Simulation summary

crystal & symmetry & case & theory & remark & result & observed \\
\hline
bismuthinite (Bi2S3) & Pnma & S vacancy, site 4c at 0.21 0.25 0.31 & r²SCAN+rVV10 with HSE06 band edges & further charges may be stable & zero phonon line (hole capture at charge 0) 1.26 eV; relaxation energy (hole capture at charge 0) 0.73 eV; mean phonon energy (hole capture at charge 0) 10 meV; lower bound on the Huang Rhys factor (hole capture at charge 0) 70.5; classical barrier to nonradiative capture (hole capture at charge 0) 0.10 eV; emission peak if radiative (hole capture at charge 0) 0.53 eV & - \\
Ba$_{2}$RuCuN & P4/mmm & - & r²SCAN+rVV10 & metallic, and in good metals electrons carry most of the heat & bulk over shear modulus 2.14; longitudinal sound speed 4.12 km/s; transverse sound speed 2.21 km/s; mean sound speed 2.47 km/s; Debye temperature 253 K; minimum lattice thermal conductivity 0.57 W/(m K) & - \\
Zr2RhAs & P21/m & - & DFT-r2SCAN & - & plasma frequency 3.35 eV; rms Fermi velocity 3.36 ×10⁵ m/s; resistivity times mean free path 16.2 ×10⁻¹⁶ Ω m²; lowest plasma frequency 2.95 eV; highest plasma frequency 3.65 eV; resistivity times mean free path along best axis 14.0 ×10⁻¹⁶ Ω m² & - \\
TiCu on diamond(111) & - & - & DFT-r2SCAN & - & interface energy 1.80 J/m² & - \\
hexagonal cadmium selenide & - & Ta on the Cd site & DFT-HSE06 & further charges may be stable & emission width at 300 K (electron capture at charge +3) 0.29 eV & - \\
Y$_{3}$Te$_{2}$S & P$\bar{3}$m1 & - & r²SCAN+rVV10 & - & absorption of a small sphere in water (400 to 700 nm) 31 μm²/μm³; absorption of a small sphere in water (700 to 1350 nm) 11 μm²/μm³ & - \\
Cs$_{2}$AcLaS$_{4}$ & P2/m & - & DFT-HSE06 & - & lattice constant a 7.629 Å; lattice constant b 4.403 Å; lattice constant c 8.465 Å; density 4.652 g/cm³; mean distance to the nearest neighbour 3.102 Å; β of the conventional cell 107.5 ° & - \\
Y$_{8}$C$_{3}$NSe$_{3}$ & R$\bar{3}$m & - & DFT-r2SCAN & - & absorption of a small sphere in water (400 to 700 nm) 14 μm²/μm³; absorption of a small sphere in water (700 to 1350 nm) 7.1 μm²/μm³ & - \\
MgRh5 & R32 & -2.4% biaxial strain in the (0001) plane & DFT-r2SCAN & - & density of states within about 0.2 eV of the Fermi level 1.341 states/eV per atom; energy relative to the unstrained cell 21.52 meV/atom; mean in-plane stress, positive in tension -10.95 GPa & - \\
barium metaphosphate & P$\bar{3}$1m & - & PET-MAD-S 1.6 (machine-learned potential) & - & shear modulus (Hill average) 99.48 GPa; Young's modulus (Hill average) 243.4 GPa; elastic constant C11 367.0 GPa; elastic constant C12 89.94 GPa; elastic constant C13 51.03 GPa; elastic constant C33 239.5 GPa & - \\
Te$_{3}$SeO$_{8}$ & P$\bar{1}$ & - & r²SCAN, of the electrons alone, at long wavelengths & - & birefringence 0.127; refractive index 2.163 & - \\
NaPaTe$_{2}$ & R$\bar{3}$m & - & r²SCAN+rVV10 & - & net magnetic moment 0.00 μB/atom & - \\
PdPt$_{3}$Zn$_{4}$ & I4/mmm & - & DFT-r2SCAN & - & states at the Fermi level 0.19 per eV per atom & - \\
Tl3YSc2Se6 & C2/m & - & r²SCAN+rVV10 & - & electron density of states mass 3.1 m_e; effective density of conduction states at 300 K 1.4e+20 per cm³; distance to the next conduction band 0.01 eV; hole mass 0.27 m_e; hole density of states mass 0.31 m_e; effective density of valence states at 300 K 4.4e+18 per cm³ & - \\
HfTaPt$_{4}$ & Cmmm & - & DFT-HSE06 & - & calculated band gap 0.00 eV & - \\
Gd$_{11}$Y$_{5}$O$_{24}$ (110) surface & C2 & GdO$_{3}$ termination above 2 Gd and YO$_{3}$, from the bulk band edges & DFT-r2SCAN & - & surface electron affinity 0.72 eV & - \\
Ag$_{4}$TeF$_{10}$ & I4/m & - & DFT-r2SCAN & - & log moment slope with log volume 0.11; hydrostatic bulk modulus 82.8 GPa & - \\
Pd$_{6}$Pt$_{3}$Sn & P2$_{1}$/m & - & DFT-r2SCAN & - & nearest neighbours (Pt–Sn) 2.66 Å; nearest neighbours (Pd–Sn) 2.68 Å; nearest neighbours (Pd–Pt) 2.71 Å; nearest neighbours (Pd–Pd) 2.73 Å & - \\
BaPb4Te5 & Immm & - & r²SCAN+rVV10 & - & nearest neighbours (Pb–Te) 3.22 Å; nearest neighbours (Ba–Te) 3.31 Å & - \\
CsKS & P4/nmm & - & DFT-PBEsol & - & bulk modulus 18 GPa & - \\
orthorhombic heptachromium tricarbide & - & - & PBE+D3 & - & lattice constant a 4.456 Å; lattice constant b 6.866 Å; lattice constant c 11.964 Å & a = 4.526, b = 7.01, c = 12.142 Å (diffraction, on the paper's own axes) \\
Y$_{8}$Ge$_{3}$PSe$_{4}$ & R$\bar{3}$m & - & DFT-r2SCAN & - & reflectance (450 nm) 31 %; reflectance (550 nm) 34 %; reflectance (633 nm) 37 %; reflectance (650 nm) 37 % & - \\
cubic yttria & Ia$\bar{3}$ & Ca on the Y site adjacent to Si on the Y site & DFT-HSE06 & the host may rearrange around Ca_Y–Si_Y(+2); shallow levels aren't counted & highest stable charge 2 e & - \\
LaScNi2 & Amm2 & - & DFT-r2SCAN & - & calculated band gap 0.00 eV & - \\
Ba$_{8}$RhPdAg$_{2}$ & P2/m & - & DFT-r2SCAN & - & plasma frequency 1.74 eV; rms Fermi velocity 3.45 ×10⁵ m/s; resistivity times mean free path 58.8 ×10⁻¹⁶ Ω m²; lowest plasma frequency 1.64 eV; highest plasma frequency 1.85 eV; resistivity times mean free path along best axis 51.3 ×10⁻¹⁶ Ω m² & - \\
Bi2MnCrO6 & P1 & - & r²SCAN + spin-orbit coupling & - & magnetic anisotropy constant 0.88 MJ/m³; magnetic anisotropy energy 0.34 meV per magnetic atom; magnetic anisotropy field 3.3 T; magnetic hardness parameter 1.59; bound on the energy product 87 kJ/m³; spin magnetisation 0.66 T & - \\
HfRhAuZn & I-4m2 & - & DFT-r2SCAN & - & field gradient's asymmetry (Hf) 0.00; field gradient Vzz (Rh) -5.95 ×10²¹ V/m²; field gradient's asymmetry (Rh) 0.00 & - \\
GdRh$_{3}$B$_{2}$ (0001) surface & P6/mmm & a half layer of Rh termination above GdB$_{2}$ & DFT-r2SCAN & - & work function 4.07 eV & - \\
Li$_{2}$ZnSnSe$_{2}$S$_{2}$ & P2$_{1}$ & - & DFT-r2SCAN & - & density 3.77 g/cm³; energy above competing phases 11 meV/atom; cohesive energy 3.35 eV/atom & - \\
InSb$_{3}$S$_{6}$ & P2$_{1}$/m & - & HSE06 + spin-orbit coupling & - & undoped Seebeck coefficient (900 K) -426 μV/K & - \\
zinc-blende boron phosphide & F$\bar{4}$3m & Si on the B site, under the most favorable growth conditions for the defect & r²SCAN with HSE06 band edges & further charges may be stable & formation energy with Fermi level in mid gap 1.37 eV & - \\
NaZr6Co3NiSiAs6 & P3m1 & - & DFT-r2SCAN & - & net magnetic moment 0.00 μB/atom & - \\